In experiments on CoSi (P213), the Sommerfeld coefficient is 1 mJ/(mol K²) (at a low temperature, from the heat capacity, on a single crystal). orthorhombic CoSi (Pnma) was studied in PBEsol+DMFT, where its electronic heat capacity coefficient γ equals 4.652 mJ/(mol K²).

Within PBEsol, harmonic, orthorhombic MnFe<sub>4</sub>Si<sub>3</sub> (Amm2) is found to have a ratio of the lowest phonon gap's upper edge to its lower (1 if there is no gap) by PBEsol of 1, a zero-point energy by PBEsol of 49.3 meV per atom and a vibrational entropy at 298 K by PBEsol of 184.8 J/(mol K).

Experimentally, TiAl3 (I4/mmm) has a linear thermal expansion coefficient of 14 10⁻⁶/K. Experimentally, TiAl3 (I4/mmm) has a heat capacity of 98.38 J/(mol K) (298 K) and a standard entropy of 92.4 J/(mol K) (powder, 298.15 K, adiabatic calorimetry). L12 TiAl<sub>3</sub> was studied in PET-OMAD-S (machine-learned potential), where its mean linear thermal expansion coefficient at 300 K equals 10.63 10⁻⁶/K, its mean Grüneisen parameter at 300 K equals 1.302, its heat capacity at constant pressure at 300 K equals 89.88 J/(mol K) and its entropy at 298.15 K equals 95.16 J/(mol K).

Within PBEsol+DMFT, Ti4PdZn (P4/mmm) is found to have an electronic heat capacity coefficient γ of 12.912 mJ/(mol K²).

Within PBEsol+DMFT, orthorhombic Y<sub>3</sub>TiN<sub>4</sub> (Cmmm) (constrained to the Y<sub>3</sub>ZrN<sub>4</sub> lattice) is found to have an electronic heat capacity coefficient γ of 4.512 mJ/(mol K²).

Within r2SCAN, BaNi2Ga (R-3m) is found to have an energy above hull of 0.0 meV/atom, a cohesive energy of 3.86 eV/atom, a states at Fermi level of 0.47 per eV per atom, an unenhanced Sommerfeld coefficient of 4.44 mJ/(mol K²) and a density of 6.48 g/cm³.

tetragonal Sr<sub>5</sub>Co<sub>2</sub>N<sub>4</sub> (P4/ncc) was studied in r2SCAN, where its vibrational entropy (50 K) equals 32 J/(mol K), its vibrational entropy (100 K) equals 108 J/(mol K), its vibrational entropy (200 K) equals 236 J/(mol K), its vibrational entropy (298 K) equals 327 J/(mol K), its vibrational entropy (600 K) equals 505 J/(mol K) and its vibrational entropy (1000 K) equals 641 J/(mol K).

Within r2SCAN, hexagonal LaScGe<sub>3</sub> (P6<sub>3</sub>/mmc) is found to have an energy above hull of 28 meV/atom, a cohesive energy of 4.71 eV/atom, a states at Fermi level of 0.51 per eV per atom, an unenhanced Sommerfeld coefficient of 5.95 mJ/(mol K²) and a density of 5.99 g/cm³.